Q: What does r2SCAN, harmonic give for Ni3RhSi4 (Pm)?
A: The band-edge frequency ratio f$_{upper}$/f$_{lower}$ of the first phononic bandgap calculated with r2SCAN (1 if no gap exists) is 1, the phonon zero-point energy computed with the r2SCAN functional is 47.3 meV atom⁻¹ and the S$_{vib}$(298 K, r2SCAN) is 192.0 J/(mol K).

Task: estimate the r2SCAN, harmonic result for Ti$_{3}$SiN$_{2}$ (P6$_{3}$/mmc, No. 194).
Answer: band-edge frequency ratio f$_{upper}$/f$_{lower}$ of the first phononic bandgap calculated with r2SCAN (1 if no gap exists) 1.03, phonon zero-point energy computed with the r2SCAN functional 67.2 meV atom⁻¹ and S$_{vib}$(298 K, r2SCAN) 102.6 J/(mol K)

Q: What does r2SCAN, harmonic give for LuSnSbO$_{6}$ (P312, No. 149)?
A: The band-edge frequency ratio f$_{upper}$/f$_{lower}$ of the first phononic bandgap calculated with r2SCAN (1 if no gap exists) is 1.11, the phonon zero-point energy computed with the r2SCAN functional is 69.6 meV atom⁻¹ and the S$_{vib}$(298 K, r2SCAN) is 167.4 J/(mol K).

Task: estimate the r2SCAN, harmonic result for CaHf$_{4}$N$_{6}$ (Cmcm, No. 63).
Answer: band-edge frequency ratio f$_{upper}$/f$_{lower}$ of the first phononic bandgap calculated with r2SCAN (1 if no gap exists) 1.04, phonon zero-point energy computed with the r2SCAN functional 66.0 meV atom⁻¹ and S$_{vib}$(298 K, r2SCAN) 222 J/(mol K)

Task: estimate the r2SCAN, harmonic result for NbNiB$_{3}$ (Cmcm, No. 63).
Answer: band-edge frequency ratio f$_{upper}$/f$_{lower}$ of the first phononic bandgap calculated with r2SCAN (1 if no gap exists) 1.48, phonon zero-point energy computed with the r2SCAN functional 81.4 meV atom⁻¹ and S$_{vib}$(298 K, r2SCAN) 76.0 J/(mol K)

Task: estimate the r2SCAN, harmonic result for Y3Hf2N5 (R-3m).
Answer: band-edge frequency ratio f$_{upper}$/f$_{lower}$ of the first phononic bandgap calculated with r2SCAN (1 if no gap exists) 1.39, phonon zero-point energy computed with the r2SCAN functional 59.3 meV atom⁻¹ and S$_{vib}$(298 K, r2SCAN) 205 J/(mol K)

Q: What does r2SCAN, harmonic give for Hf$_{6}$CoSb$_{2}$ (P-62m, No. 189) (element: Co)?
A: The band-edge frequency ratio f$_{upper}$/f$_{lower}$ of the first phononic bandgap calculated with r2SCAN (1 if no gap exists) is 1, the phonon zero-point energy computed with the r2SCAN functional is 24.0 meV atom⁻¹, the S$_{vib}$(298 K, r2SCAN) is 350.1 J/(mol K), the r2SCAN Co-projected mean phonon frequency ⟨ω⟩ is 174 1/cm, the Co-sublattice mean force constant at the r2SCAN level is 112 N/m and the 1D u$_{rms}$(Co) at 0 K (r2SCAN) is 0.0433 Å.

Q: What does r2SCAN+rVV10, harmonic give for LuCdAsSe (P3m1)?
A: The band-edge frequency ratio f$_{upper}$/f$_{lower}$ of the first phononic bandgap calculated with r2SCAN (1 if no gap exists) is 1, the phonon zero-point energy computed with the r2SCAN functional is 23.2 meV atom⁻¹ and the S$_{vib}$(298 K, r2SCAN) is 164.4 J/(mol K).

Q: What does r2SCAN, harmonic give for Ti$_{7}$Rh (Im-3m, No. 229)?
A: The band-edge frequency ratio f$_{upper}$/f$_{lower}$ of the first phononic bandgap calculated with r2SCAN (1 if no gap exists) is 1, the phonon zero-point energy computed with the r2SCAN functional is 30.2 meV atom⁻¹ and the S$_{vib}$(298 K, r2SCAN) is 271.2 J/(mol K).

Q: What does r2SCAN, harmonic give for Zr$_{3}$BiO (Cmcm, No. 63)?
A: The band-edge frequency ratio f$_{upper}$/f$_{lower}$ of the first phononic bandgap calculated with r2SCAN (1 if no gap exists) is 1.45, the phonon zero-point energy computed with the r2SCAN functional is 31.6 meV atom⁻¹ and the S$_{vib}$(298 K, r2SCAN) is 173.5 J/(mol K).

Q: What does r2SCAN, harmonic give for Ca$_{3}$SbCl$_{3}$ (Pm-3m, No. 221)?
A: The band-edge frequency ratio f$_{upper}$/f$_{lower}$ of the first phononic bandgap calculated with r2SCAN (1 if no gap exists) is 1.23, the phonon zero-point energy computed with the r2SCAN functional is 23.6 meV atom⁻¹ and the S$_{vib}$(298 K, r2SCAN) is 285.6 J/(mol K).

Task: estimate the r2SCAN, harmonic result for TbScSe$_{2}$ (R-3m, No. 166).
Answer: band-edge frequency ratio f$_{upper}$/f$_{lower}$ of the first phononic bandgap calculated with r2SCAN (1 if no gap exists) 1.19, phonon zero-point energy computed with the r2SCAN functional 25.3 meV atom⁻¹ and S$_{vib}$(298 K, r2SCAN) 158.8 J/(mol K)

Q: What does r2SCAN, harmonic give for CaMg2H6 (P-31m)?
A: The band-edge frequency ratio f$_{upper}$/f$_{lower}$ of the first phononic bandgap calculated with r2SCAN (1 if no gap exists) is 1.21, the phonon zero-point energy computed with the r2SCAN functional is 132.7 meV atom⁻¹ and the S$_{vib}$(298 K, r2SCAN) is 105.3 J/(mol K).

Q: What does harmonic phonons (r2SCAN, with PBEsol's Born charges) give for Gd$_{2}$Hf$_{2}$O$_{7}$ (gadolinium hafnate) (Fd-3m, No. 227)?
A: The band-edge frequency ratio f$_{upper}$/f$_{lower}$ of the first phononic bandgap calculated with r2SCAN (1 if no gap exists) is 1.1, the phonon zero-point energy computed with the r2SCAN functional is 58.6 meV atom⁻¹, the S$_{vib}$(298 K, r2SCAN) is 263 J/(mol K) and the r²SCAN-calculated harmonic lattice heat capacity C$_{v}$ at 298 K is 220 J/(mol K).
In experiments on it, the heat capacity is 224.2 J/(mol K) (298.15 K, adiabatic calorimetry).

Task: estimate the r2SCAN+rVV10, harmonic result for TbSb$_{3}$Se$_{6}$ (P2$_{1}$/m, No. 11).
Answer: band-edge frequency ratio f$_{upper}$/f$_{lower}$ of the first phononic bandgap calculated with r2SCAN (1 if no gap exists) 1, phonon zero-point energy computed with the r2SCAN functional 22.4 meV atom⁻¹ and S$_{vib}$(298 K, r2SCAN) 421 J/(mol K)

Q: What does r2SCAN, harmonic give for LaNbN2 (R-3m)?
A: The band-edge frequency ratio f$_{upper}$/f$_{lower}$ of the first phononic bandgap calculated with r2SCAN (1 if no gap exists) is 1.61, the phonon zero-point energy computed with the r2SCAN functional is 54.2 meV atom⁻¹ and the S$_{vib}$(298 K, r2SCAN) is 93.6 J/(mol K).